First-principles data

We ran r²SCAN on intermetallic TmCuAl (P-62m, #189) and found that its Drude plasma frequency is 4.3 eV, its RMS Fermi speed is 0.47 ×10⁶ m/s, its N_↑(EF) + N_↓(EF) is 0.57 per eV per atom, its electron-phonon coupling parameter λep is 0.39, its electron–phonon transport coupling constant λtr is 0.42 and its λtr-weighted median phonon energy is 12 meV.

When B2C2Y (P4/mbm, #127) is calculated with r²SCAN, the Drude plasma frequency is 5.2 eV, the RMS Fermi speed is 0.77 ×10⁶ m/s, the N_↑(EF) + N_↓(EF) is 0.18 per eV per atom, the electron-phonon coupling parameter λep is 0.50, the electron–phonon transport coupling constant λtr is 0.53 and the λtr-weighted median phonon energy is 38 meV. Experiment gives it an electron–phonon coupling constant of 0.4 (polycrystal, by McMillan's formula, McMillan formula with Tc = 1.0 K).

We ran r²SCAN on the lanthanum palladium germanide LaPdGe2 (Cmcm, #63) and found that its a-axis plasma energy is 5.0 eV, its plasma energy ħω_p in the b direction is 3.0 eV and its ωp (E ∥ c) is 4.9 eV.

When the lanthanum ruthenium aluminum boride LaRu2Al2B (P4/mmm, #123) is calculated with r²SCAN, the a-axis plasma energy is 2.8 eV and the ωp (E ∥ c) is 3.6 eV.

We ran PBEsol + SOC on the hafnium ruthenium antimonide HfRuSb (F-43m, #216) and found that its Drude plasma frequency is 4.0 eV, its RMS Fermi speed is 0.33 ×10⁶ m/s, its N_↑(EF) + N_↓(EF) is 1.13 per eV per atom, its electron-phonon coupling parameter λep is 0.62, its electron–phonon transport coupling constant λtr is 0.65 and its λtr-weighted median phonon energy is 16 meV.

When the strontium palladium boride Sr3Pd7B2 (R-3m, #166) is calculated with r²SCAN, the a-axis plasma energy is 2.2 eV and the ωp (E ∥ c) is 3.6 eV.

When intermetallic DyCdGa (P-62m, #189) is calculated with r²SCAN, the Drude plasma frequency is 1.7 eV, the RMS Fermi speed is 0.46 ×10⁶ m/s, the ω_log is 13 meV, the coupling-weighted RMS phonon energy is 15 meV, the EPC constant λ × second moment of the phonon energy ⟨ω²⟩ is 23 meV² and the phonon energy ħω where cumulative λ(ω) reaches λ/2 is 14 meV.

When MgZn2-type Tc2Th is calculated with r²SCAN, the Drude plasma frequency is 3.8 eV, the RMS Fermi speed is 0.38 ×10⁶ m/s, the N_↑(EF) + N_↓(EF) is 0.70 per eV per atom, the electron-phonon coupling parameter λep is 0.73, the electron–phonon transport coupling constant λtr is 0.75 and the λtr-weighted median phonon energy is 9.2 meV.